formula  space group  system  observed  method  remark  result
glassy silicon phosphorus magnesium oxide (P/(Si+P+Mg) = 0.27, Mg/(Si+P+Mg) = 0.08)  -  -  -  r²SCAN  a learned potential made the glass  low-frequency dielectric constant 4.077
cubic VCu$_3$  Pm$\bar{3}$m  -  -  HSE  -  min. optical phonon freq. at Γ (imag. as negative) 150.5 cm⁻¹
tetragonal Y$_2$CdGe$_2$  P4/mbm  -  -  r²SCAN  -  average QTAIM atomic volume of Y 16.7 Å³; average QTAIM atomic volume of Cd 26.1 Å³; average QTAIM atomic volume of Ge 26.1 Å³
Ag4Mn3Te8  R-3m  Bi substituting for Mn, 1 in 6  -  r²SCAN  -  density of states N(E) averaged over approximately E$_F$ ± 0.4 eV 0.469 states/eV per atom; near-E$_F$ spin polarization 45.35 %; total magnetization of the cell 18.15 Bohr magnetons; maximum site-projected spin moment 4.174 Bohr magnetons
tetragonal Y$_3$ZnGa$_2$  I4/mmm  -  -  GGA-PBEsol  -  volume per atom 21.8 A^3/atom
tetragonal Nb$_6$RuZn  I4/mmm  -  -  r²SCAN  -  400–700 nm absorption cross section per volume of a sphere in water in the small-particle limit 11 μm²/μm³; 700–1350 nm absorption cross section per volume of a sphere in water in the small-particle limit 3.3 μm²/μm³
orthorhombic Y$_5$PtSb$_2$  Pnma  -  -  r²SCAN+rVV10  -  electric field gradient V$_{zz}$ at Sb -5.52 ×10²¹ V/m²; EFG asymmetry parameter η at the Sb site 0.87; abs(C$_Q$) for Sb 72.5 MHz; highest-frequency Sb NQR line 19.6 MHz
orthorhombic CeErTe$_3$  Cmcm  -  -  r²SCAN+rVV10  -  conduction-band effective mass 0.56 mₑ
GaAs  -  vacancy–zinc defect pair ($\mathrm{Vac_{As}}$–$\mathrm{Zn_{Ga}}$)  -  HSE  the host may rearrange around Zn_Ga–v_As(-2); v_As can rearrange into a lower defect  pairing energy (> 0 is attractive) for ($\mathrm{Zn_{Ga}}$–$\mathrm{Vac_{As}}$)$^{2-}$ from $\mathrm{Zn_{Ga}}^{1-}$ + $\mathrm{Vac_{As}}^{1-}$ 0.06 eV
monoclinic PtSbTe$_4$  P2/m  -  -  r²SCAN+rVV10  -  Fermi-level DOS including spin-orbit effects 0.38 per eV per atom
tetragonal Ca$_2$MgAu$_3$Ga$_4$  P$\bar{4}$m2  -  -  r²SCAN  -  400–700 nm absorption cross section per volume of a sphere in water in the small-particle limit 27 μm²/μm³; 700–1350 nm absorption cross section per volume of a sphere in water in the small-particle limit 4.9 μm²/μm³
YMg  P4/nmm  -  -  r²SCAN  -  largest local spin moment inside an integration sphere 0.16 Bohr magnetons
orthorhombic Se$_2$Br$_2$  Aea2  -  volume = 31.48 Å³/atom (diffraction)  r²SCAN+rVV10  -  volume per atom 29.9 A^3/atom
B3 BeSe  -  interstitial hydrogen atom ($\mathrm{H_{i}}$)  -  r²SCAN with HSE06 band edges  -  (1+/1-) charge transition level above the VBM 1.67 eV; (1+/1-) charge transition level below the CBM 1.82 eV
orthorhombic Ba$_2$MgIr$_4$Ge$_4$  Cmcm  -  -  r²SCAN  -  Ba 5d contribution to N(E$_F$) in states per eV per Ba atom 0.42; Ir 5d contribution to N(E$_F$) in states per eV per Ir atom 0.43; Ge 4s contribution to N(E$_F$) in states per eV per Ge atom 0.045; Ge 4p contribution to N(E$_F$) in states per eV per Ge atom 0.29
tetragonal CsCd$_4$P$_2$As  P4/mmm  -  -  SG4  -  min. optical phonon freq. at Γ (imag. as negative) 36.66 cm⁻¹
monoclinic Na$_2$YSbSe$_4$  P2/m  -  -  r²SCAN+rVV10  -  energy above the convex hull 12 meV/atom; cohesive energy E$_c$ 3.89 eV atom⁻¹; crystallographic density D$_x$ 4.70 g cm⁻³; heat of formation with spin-orbit effects included -1.356 eV atom⁻¹
tetragonal Zr$_4$NbZn$_5$  P4/mmm  neutral vacant zinc site ($\mathrm{Vac_{Zn}}$) (site 3 of 3), 40-atom simulation cell, with respect to the elemental phases  -  r²SCAN+SOC  doubtful: it includes the strain energy of another functional's geometry  formation enthalpy 1.89 eV
orthorhombic In$_2$W$_3$O$_{12}$  -  -  -  r²SCAN  -  m$_h$* along b 7.5 mₑ; m*$_h$,∥c 9.2 mₑ; effective mass of holes in the a direction 11 mₑ
(101)-oriented tetragonal ordered Mg$_{0.5}$Cd$_{0.5}$SnAs$_2$ surface  I$\bar{4}$  top layer half a plane of Cd, then As and Sn and, on the other side, top layer half a plane of Cd, then As and Mg  -  r²SCAN+rVV10  -  mean surface energy γ 0.82 J/m²; mean surface stress (f$_{xx}$ + f$_{yy}$)/2 (tension positive) 0.7 N/m
ZrPd2Pt5  I4/mmm  (114) surface, ending in ZrPd2Pt5 over ZrPd2Pt5  -  r²SCAN  -  tensile surface stress τ averaged over in-plane directions 3.7 N/m
tetragonal La$_2$Ir$_4$ZnSn$_3$  P$\bar{4}$m2  -  -  r²SCAN  -  interband part of Im ε(ω) at a photon energy of 0.5 eV 42; interband part of Im ε(ω) at a photon energy of 0.75 eV 35; interband part of Im ε(ω) at a photon energy of 1 eV 22; interband part of Im ε(ω) at a photon energy of 1.25 eV 26; interband part of Im ε(ω) at a photon energy of 1.5 eV 24; interband part of Im ε(ω) at a photon energy of 2 eV 20
Mo3Ru2Cu3  P-4m2  -  -  BEEF-vdW  -  density of states N(E) averaged over approximately E$_F$ ± 0.2 eV 0.833 states/eV per atom
TbPt2Ge2  P4/nmm  -  -  r²SCAN  -  crystallographic density D$_x$ 12.5 g cm⁻³
triclinic BaAu$_2$HfSe$_3$S  P1  -  -  DD-RSH-CAM  -  calculated min. direct gap 2.156 eV
rhombohedral Sr$_3$Zn$_3$BiAs$_2$H$_3$  R3  under 2.5 GPa  -  PET-OMat-S (machine-learned potential)  -  min. optical phonon freq. at Γ (imag. as negative) 66.88 cm⁻¹
Ca2NiPdSn4  Amm2  -  -  r²SCAN  -  reflectivity (450 nm) 51 %; reflectivity (550 nm) 51 %; reflectivity (633 nm) 52 %; reflectivity (650 nm) 51 %
tetragonal Cs$_2$UO$_4$  I4/mmm  -  -  r²SCAN+SOC  -  relaxation-time-normalized electrical conductivity of the undoped crystal parallel to the a axis at 900 K 0.0010 ×10¹⁸ per Ω m s; σ$_c$/τ (undoped, 900 K) 0.00045 ×10¹⁸ per Ω m s
rhombohedral Na$_4$Dy$_3$PuS$_8$  R$\bar{3}$m  -  -  r²SCAN  4f levels left out  energy above the convex hull 1 meV/atom; crystallographic density D$_x$ 4.90 g cm⁻³; net magnetisation without the 4f contribution 5 μB per formula unit
trigonal YOF  -  sulfur dopant on a fluorine site ($\mathrm{S_{F}}$)  -  HSE  further charges may be stable  (1+/1-) charge transition level above the VBM 2.48 eV; (1+/1-) charge transition level below the CBM 4.16 eV
YRuCu  Imma  +1% biaxial strain in the (001) plane  -  GGA-PBEsol  -  volume per atom 16.7 A^3/atom
praseodymium ruthenium boride PrRu₄B₄  I4₁/acd, No. 142  -  -  r²SCAN  -  K$_0$ 249 GPa